Simulation summary

formula & symmetry & system & theory & remark & result & measured \\
\hline
Ta4W3 & Cm & - & r2SCAN meta-GGA & - & plasma frequency 6.10 eV; rms Fermi velocity 5.70 ×10⁵ m/s; resistivity times mean free path 8.19 ×10⁻¹⁶ Ω m²; lowest plasma frequency 5.04 eV; highest plasma frequency 7.12 eV; resistivity times mean free path along best axis 5.83 ×10⁻¹⁶ Ω m² & - \\
tetragonal CoNi$_{3}$Ga$_{4}$ & #139 & - & r2SCAN meta-GGA & - & plasma frequency 5.35 eV; rms Fermi velocity 6.52 ×10⁵ m/s; resistivity times mean free path 11.9 ×10⁻¹⁶ Ω m²; lowest plasma frequency 3.81 eV; highest plasma frequency 5.97 eV; resistivity times mean free path along best axis 9.56 ×10⁻¹⁶ Ω m² & - \\
hexagonal Ni$_{5}$Al & #189 & - & r2SCAN meta-GGA & - & field gradient Vzz (Al) 0.42 ×10²¹ V/m²; field gradient's asymmetry (Al) 0.00; quadrupole coupling size (Al) 1.48 MHz; highest NQR line (Al) 0.444 MHz & - \\
ilmenite-type LiNbO3 & R-3 & - & CHGNet 0.3.0 (machine-learned potential) & - & lowest optical phonon at the zone centre (negative if imaginary) 135.4 cm⁻¹ & - \\
tetragonal Ti$_{2}$Ru$_{2}$CoCuAl$_{2}$ & #115 & P$\bar{4}$m2 configuration, 100% heteroatomic pairs & r2SCAN meta-GGA & - & density of states within about 0.4 eV of the Fermi level 0.512 states/eV per atom & - \\
monoclinic Y$_{4}$Bi$_{2}$TeSe & #10 & - & r2SCAN+rVV10 & - & shear modulus 39.2 GPa; Young's modulus 98.4 GPa; Poisson ratio 0.26; density 7.09 g/cm³; hydrostatic bulk modulus 67.1 GPa; universal anisotropy index 1.6 & - \\
monoclinic BiIn$_{2}$GaS$_{6}$ & #11 & Ga vacancy defect & DD-RSH-CAM & further charges may be stable & transition level above valence band (+3/+1) 1.17 eV; transition level below conduction band (+3/+1) 1.83 eV; transition level above valence band (+1/-1) 1.68 eV; transition level below conduction band (+1/-1) 1.32 eV; transition level above valence band (-1/-3) 1.83 eV; transition level below conduction band (-1/-3) 1.17 eV & - \\
gallium arsenide (110)/Yb$_{3}$Si$_{5}$ interface & - & - & r2SCAN with HSE06 band edges & this method failed a lab check: a barrier's change between two contacts on one III–V crystal; this method failed a lab check: a barrier's change between two nitrides or other such compounds on Si or Ge & electron barrier 0.49 eV; hole barrier 0.73 eV & - \\
cubic NbIrCuIn & #216 & - & r2SCAN meta-GGA & - & bulk over shear modulus 6.31; longitudinal sound speed 4.45 km/s; transverse sound speed 1.61 km/s; mean sound speed 1.83 km/s; Debye temperature 216 K; minimum lattice thermal conductivity 0.67 W/(m K) & - \\
BP0.754As0.246 & F-43m & random alloy & HSE06 hybrid DFT & - & calculated band gap 1.91 eV & - \\
tetragonal ZrO$_{2}$ & #137 & Rh substituting for Zr & r2SCAN with HSE06 band edges & further charges may be stable & unpaired electrons (charge +1) 2; unpaired electrons (charge 0) 1; unpaired electrons (charge -1) 0.00; unpaired electrons (charge -3) 0.00 & - \\
monoclinic AgAsSe & #4 & - & r2SCAN meta-GGA & has imaginary modes & most imaginary phonon frequency -19 cm-1 & - \\
monoclinic Y$_{4}$Ni$_{2}$Zn$_{3}$ & #10 & (012) face, nonmagnetic calculation & r2SCAN meta-GGA & - & surface energy 1.15 J/m2 & - \\
Ga4AlInN2As4 & P1 & - & HSE06 hybrid DFT & - & volume 19.1 Å³/atom & - \\
trigonal MgRh$_{2}$Zn$_{3}$Si$_{2}$ & #156 & - & TPSS & - & calculated band gap 0.00 eV & - \\
orthorhombic BaZnF$_{4}$ & #36 & - & vdW-DF2 & - & lattice constant a 4.320 Å; lattice constant b 14.875 Å; lattice constant c 5.995 Å & a = 4.197, b = 14.546, c = 5.839 Å (295 K, diffraction, on the paper's own axes) \\
P42/mnm IrO2(100) on R-3 CaPtF6(12-32) & - & - & r2SCAN+rVV10 & this method failed a lab check: work of separation & work of separation 0.700 J/m² & - \\
tetragonal Ti$_{6}$Ga$_{2}$N & #123 & neutral Ga vacancy defect, 36-atom supercell & r2SCAN meta-GGA & - & mean outward shift of the defect site's first shell of neighbours 0.059 Å; largest shift of a host atom 0.081 Å & - \\
monoclinic C$_{2}$H$_{3}$N & #14 & at a pressure of 1.5 GPa & rVV10 & - & volume 8.9 Å³/atom & C2H3N (P21/c) at ambient pressure: volume 9.72 Å³/atom (293 K, diffraction) \\
orthorhombic SnGeSe$_{2}$ & #31 & - & r2SCAN+rVV10 & - & bulk over shear modulus 1.49; longitudinal sound speed 3.15 km/s; transverse sound speed 1.88 km/s; mean sound speed 2.08 km/s; Debye temperature 210 K; minimum lattice thermal conductivity 0.45 W/(m K) & - \\
hexagonal Ti$_{2}$InN & #194 & - & r2SCAN meta-GGA & - & density 6.52 g/cm³; energy above competing phases -52 meV/atom; cohesive energy 5.34 eV/atom; states at Fermi level 0.55 per eV per atom & density 6.54 g/cm³ (theoretical density from lattice parameters) \\
Pnma nickel monosilicide (001)/P6$_{3}$/mmc BaAgSb(10$\bar{1}$0) Schottky contact & - & - & r2SCAN+rVV10 with HSE06 band edges & this method failed a lab check: a barrier's change between two metals on one substrate & electron barrier 0.63 eV; hole barrier -0.28 eV & - \\
tetragonal Rb$_{2}$BaPa$_{2}$S$_{7}$ & #139 & - & r2SCAN+rVV10 & - & electron mass (in the ab plane) 2.0 m_e & - \\
tetragonal Sc$_{2}$IrO$_{6}$ & #136 & - & r2SCAN meta-GGA & - & vibrational free energy (50 K) 69 meV/atom; vibrational free energy (100 K) 68 meV/atom; vibrational free energy (200 K) 61 meV/atom; vibrational free energy (298 K) 46 meV/atom; vibrational free energy (600 K) -34 meV/atom; vibrational free energy (1000 K) -196 meV/atom & - \\